Computed values

tetragonal Ba1 Br1 K1 Se1 in P4/mmm
functional: r2SCAN+rVV10 shifted to the HSE06 gap
ordinary refractive index at 589 nm: 2.05
index of refraction for c-polarized light (589 nm): 1.92

tetragonal Ca-Rh-Ga-Sn compound Ca2Rh4GaSn3 in P-4m2
functional: r2SCAN meta-GGA
Fermi-level DOS including spin-orbit effects: 0.47 per eV per atom

CdI2-type PtO2
functional: r2SCAN+rVV10
formation energy: -0.60 eV atom⁻¹
experiment: PtO2 (phase not stated): formation enthalpy -134 kJ/mol (298 K)

tetragonal W-Ni compound WNi4 in I4/m, +1.2% strain applied along the [110] axis
functional: MEAM (force field)
frequency of the lowest Γ-point optical mode (negative values denote imaginary frequencies): 185.4 1/cm

monoclinic BiScO4 (bismuth scandium oxide) in P2/c, (11-1) surface plane
functional: DD-RSH-CAM, as a correction to r2SCAN+rVV10
remark: a learned potential puts a cut that couldn't be used 0.09 J/m² lower
surface DD-RSH-CAM ionization potential: 9.26 eV
surface DD-RSH-CAM electron affinity: 5.42 eV

barite (BaSO4), (100) surface plane, 13.3 Å thick layer
functional: DFT (PBEsol)
surface energy σ: 0.58 J/m²

monoclinic Mn2Ti3S8 (manganese titanium sulfide) in C2/m
functional: r2SCAN meta-GGA
splitting between the top valence band and the next same-spin band: 0.15 eV

hexagonal La3AgSnS7 (lanthanum silver tin sulfide) in P63
functional: AMSET without the carriers' screening of phonons (r2SCAN's bands fitted to HSE06's, with spin-orbit coupling)
electron mobility at 900 K (AMSET): 2 cm² V⁻¹ s⁻¹
maximum n-type power factor at 900 K (AMSET): 3.6 μW/(cm K²)
thermoelectric power from AMSET for 10¹⁹ electrons/cm³ at 900 K: -500 uV/K
peak n-type ZT at 900 K with an assumed lattice thermal conductivity: 0.30
AMSET electron mobility along the second-best axis at 900 K: 1 cm² V⁻¹ s⁻¹
Fröhlich scattering rate for electrons in the pristine material at 900 K: 522.7 per ps

ScRhTe in F-43m
functional: r2SCAN+rVV10
formation energy: -1.19 eV atom⁻¹

monoclinic ScInS3 (scandium indium sulfide) in P21/m
functional: r2SCAN+rVV10 shifted to the HSE06 gap
long-wavelength index of refraction: 2.42
ε∞: 5.86
real refractive index (589 nm): 2.59
Δn (long-wavelength limit): 0.104
birefringence at a wavelength of 589 nm: 0.128
Abbe value: 10

orthorhombic Li2CuRuF8 (lithium copper ruthenium fluoride) in Cmmm
functional: r2SCAN meta-GGA
electron band mass: 26.00 mₑ

orthorhombic V2O5 (vanadium oxide) in Pbam
functional: r2SCAN meta-GGA
V-site Vzz: 5.67 ×10²¹ V/m²
V quadrupolar asymmetry parameter ηQ: 0.50
absolute value of the nuclear quadrupole coupling constant of vanadium: 7.13 MHz
maximum vanadium nuclear quadrupole resonance (NQR) frequency: 1.49 MHz
experiment: V2O5 (Pmmn): field gradient asymmetry 0.04 (for V, by nuclear magnetic resonance, on a single crystal), quadrupole coupling 0.805 MHz (for V, for ⁵¹V, by nuclear magnetic resonance, on a single crystal)

orthorhombic Ba3InN (barium indium nitride) in Amm2, temperature: 300
functional: r2SCAN meta-GGA
remark: without scattering by electrons or spins; metallic, and in good metals electrons carry most of the heat; the lattice part leaves out scattering by electrons, so may be too high
largest eigenvalue of κ_lat (r2SCAN, phonon BTE, T = 300 K): 1.12 W/(m K)
average LTC at 300 K excluding isotope scattering, from r2SCAN Boltzmann transport calculations: 1.00 W/(m K)
lattice thermal conductivity along the a axis at 300 K from the Boltzmann transport equation with r2SCAN: 1.12 W/(m K)
lattice contribution to the thermal conductivity along b at 300 K (Boltzmann transport, r2SCAN meta-GGA): 0.94 W/(m K)
κL,c(300 K) from DFT (r2SCAN) + phonon BTE: 0.92 W/(m K)

tetragonal Mn-Co-Ni compound Mn4Co3Ni in P4/mmm
functional: MEAM (force field)
frequency of the lowest Γ-point optical mode (negative values denote imaginary frequencies): 97.80 1/cm

monoclinic B2 F8 Sr1 in C2/m
functional: r2SCAN meta-GGA
m*_DOS (electrons): 0.75 mₑ
Nc at 300 K: 1.6e+19 per cm³
energy separation to the next conduction band: 0.99 eV
hole mass: 9.8 mₑ
valence band DOS mass: 16 mₑ
VB effective density of states at 300 K: 1.6e+21 per cm³

orthorhombic In1 Mg2 N4 Sb1 in Pmn21, C atom occupying a N lattice site, crystallographic site 2a located at 0, 0.35, 0.1
functional: r2SCAN with HSE06 band edges
zero-phonon line energy E_ZPL for capture of a hole by the defect with charge -1: 1.83 eV
lattice relaxation energy for hole capture by the -1 charge state: 0.48 eV
average phonon energy for hole capture in charge state -1: 51 meV
lower-bound estimate of the Huang–Rhys parameter S for hole trapping in charge state -1: 9.3
crossing-point barrier for nonradiative multiphonon hole capture by the center in charge state -1: 0.96 eV
emission peak energy for radiative hole capture in charge state -1: 1.35 eV